Calculated properties

At the PET-OMat-S+D3(BJ) (machine-learned potential) level, rock-salt BaS [Fm-3m] (+0.8% biaxial strain in the (001) plane) (remark: without LO-TO splitting) shows a highest Γ-point phonon frequency of 152 cm-1. Measurements on unstrained BaS (Fm-3m) find a highest zone-centre phonon of 150 cm⁻¹ (infrared reflection TO mode).
At the r²SCAN level, ScZrN₂ [No. 123] shows a ρph(300 K) along the best-conducting direction (r2SCAN) of 10.14 micro-ohm cm, a ρ_max/ρ_min over crystal directions in r2SCAN of 1.09, a phonon-limited resistivity at 77 K from the Ziman formula (r2SCAN) of 0.57 micro-ohm cm, a phonon-limited temperature coefficient of resistivity α (300 K) of 0.48 % per K, a Drude momentum relaxation time at T = 300 K calculated with r²SCAN of 10.3 fs and an unscreened plasma frequency ωp from the r²SCAN functional of 6.65 eV.
According to GGA-PBEsol, AlH3 [R-3c] (+0.75% biaxial strain in the (0001) plane) has an out-of-plane strain ε⊥ for the (0001) orientation of -0.233 %.
At the GGA-PBE level, ordered Cs₀.₇₅K₀.₂₅Br [No. 221] shows a polycrystalline transverse sound velocity of 1.295 km/s and a Debye temperature derived from elastic moduli of 118.3 K.
According to r²SCAN+rVV10, PtI2 [P41212] has a calculated band gap Eg of 1.1 eV.
At the PBEsol+DMFT at 600 K, paramagnetic level, manganese perrhenate [No. 12] shows a largest DMFT instantaneous on-site magnetic moment (z component) of 4.80 Bohr magnetons, a maximum persistent local magnetic moment along one axis in the paramagnetic state (DMFT) of 4.8 Bohr magnetons and a PM-phase electronic gap within DMFT of 2.9 eV.
At the GGA-PBEsol level, Ca₂InH₂ [No. 139] shows a largest local moment of 0.11 Bohr magnetons, a magnetisation μ0M of 0.05 T and a magnitude of the spin polarization at the Fermi level of 54 %.
At the GGA-PBEsol level, B1 lanthanum monoselenide shows a lattice parameter along the a axis of 6.019 angstrom, a mass density of 6.636 g/cc, a mean nearest-neighbour distance of 3.010 angstrom, a minimum first-shell distance around Se of 3.010 angstrom and a longest center-to-vertex distance in the Se coordination polyhedron of 3.010 angstrom. In experiments on it, a = 6.066 Å (NaCl type).
According to r²SCAN, LaRh3Ga2 [P6/mmm] has a modulus of rigidity (G) of 76.4 GPa and a Young's modulus of elasticity of 196 GPa.
At the the Bethe-Salpeter equation (on r²SCAN's bands) level, RbTaB₆O₁₂ [No. 167] (gap: G0W0) shows a BSE-calculated electron–hole binding energy of the lowest-lying spin-singlet exciton of 2.027 eV, a first bright exciton energy above S1 of 0.000 meV, an offset above S1 of the lowest singlet exciton that is not optically dark of 0.000 meV, a total oscillator strength of the lowest bright exciton of 0.16 per nm³, a polarization-maximized oscillator strength of the lowest bright excitonic transition of 0.2 per nm³ and an exciton singlet–triplet splitting of 316.3 meV.
According to PET-OMAD-S (machine-learned potential), quartz (silicon(IV) oxide) [No. 152] (at p = 4 GPa) has an atomic volume of 12 Å^3/atom. In the lab, SiO2 (P3221) at ambient pressure shows a volume of 12.57 Å³/atom (diffraction).
At the r²SCAN+rVV10 level, BaNb2O3N2 [C2/m] shows a calculated band gap Eg of 1.0 eV.
According to HSE, Na₂TiBr₆ [No. 148] has a calculated band gap Eg of 2.6 eV.
At the r²SCAN level, NaCl-type mercury(II) selenide shows a formation energy from the elements of -0.1 eV per atom. In the lab, HgSe (α, F-43m) shows a formation enthalpy of -58 kJ/mol (298 K, average of high-temperature measurements, third law vapour pressure).
At the PBE0@PBE level, ordered In₀.₅Al₀.₅N [No. 166] (+2% isotropic strain within the (0001) plane) shows a calculated lowest direct band-gap energy E_dir of 3.718 eV. Measurements on In0.5Al0.5N (alloy, wurtzite, P63mc) find an optical gap of 2.56 eV (film, sputtered on sapphire, degenerate n-type 10^20-10^21 cm-3, Burstein-Moss shifted).
At the LDA level, SnGeS₂Se₂ [No. 156] (superlattice period 1 + 1) shows a stiffness matrix element C44 of 15.09 GPa and a Voigt-Reuss-Hill Poisson ratio ν_VRH of 0.299.
At the r²SCAN level, Li₅MgSi₂ [No. 115] shows a formation energy with respect to competing phases of 23 meV atom⁻¹ and an electronic density of states at the Fermi level N(EF) of 0.26 per eV per atom.
At the r²SCAN level, rock-salt ZrN [Fm-3m] shows a formation energy from the elements of -1.9 eV per atom. As measured, it has a formation enthalpy of -88 kcal/mol (rock-salt, 298 K).
At the r²SCAN+U level, Y2NiFeO6 [P21/c] shows a mass density of 5.87 g/cc, a formation energy with respect to competing phases of 12 meV atom⁻¹ and an electronic density of states at the Fermi level N(EF) of 0.12 per eV per atom.
At the r²SCAN+D4 level, PH2F3 [R3] shows a formation energy from the elements of -1.7 eV per atom.
At the r²SCAN level, Ca₂O(OH)₂ [No. 164] shows a formation energy from the elements of -2.3 eV per atom.
At the r²SCAN level, Te₄O₉ [No. 148] shows an optical permittivity ε_opt of 4.65.
According to r²SCAN+rVV10, BaPbBr₂F₂ [No. 99] has an indirect-exciton binding energy Eb with phonon screening included of 0.0868 eV, a ground-state exciton binding energy including lattice screening of 0.0868 eV, a phonon-screened radius of the lowest exciton of 7.0 angstrom, a relative decrease in lowest-exciton binding energy from ionic screening of 70 % and a phonon energy ħω below which 90% of the lattice screening arises of 39 meV.
According to PBE+D3(BJ), an ultrathin sheet of indium(II) sulfide [No. 12] (1-layer slab) has a cleaving energy of 0.5 J/m^2.
According to GGA-PBEsol, shandite-type Ni₃Sn₂S₂ (at p = 7.5 GPa) has an intrinsic resistivity at 300 K of 30 micro-ohm cm. Measurements on Ni3Sn2S2 (R-3m) at ambient pressure find a resistivity of 40 μΩ cm (polycrystal, 98% dense, 300 K, Linseis LSR3-800).
According to r²SCAN, CaAuBi [P63/mmc] has an atomic volume of 27 Å^3/atom. When CaAuBi (F-43m) is measured, the volume is 26.80 Å³/atom (diffraction).
According to GFN1-xTB (tight binding), copper (+2.25% isotropic strain within the (001) plane) has an elastic strain energy of 1.288 meV atom⁻¹ and a mean in-plane normal stress in the tension-positive convention of 0.677 GPa.
According to GGA-PBE, LuBiO₄ [No. 13] has a bulk modulus K of 117 GPa.
At the EAM (force field) level, D022 tantalum trialuminide [No. 139] (-2.4% isotropic strain within the (110) plane) shows a lowest Γ-point phonon frequency excluding acoustic modes (imaginary reported as negative) of 117.3 cm-1.
According to GFN1-xTB (tight binding), zinc blende carborundum (uniaxial strain ε = +2.4% along [110]) has a hole effective mass (harmonic mean over directions) of 0.733 m0, an elastic strain energy of 6.912 meV atom⁻¹ and a uniaxial normal stress (compression negative) of 8.132 GPa. Measurements on unstrained SiC (3C, F-43m) find a hole mass of 0.45 m_e.
At the r²SCAN level, Ta₄Be₂C₃N₃ [No. 166] shows a mass density of 11.08 g/cc, a formation energy with respect to competing phases of 135 meV atom⁻¹, a cohesive energy Ec of 7.23 eV per atom and an electronic density of states at the Fermi level N(EF) of 0.22 per eV per atom.
At the PBE+D3(BJ) level, an ultrathin sheet of YBiTe₃ [No. 160] (1-layer slab) shows a cleaving energy of 0.5 J/m^2.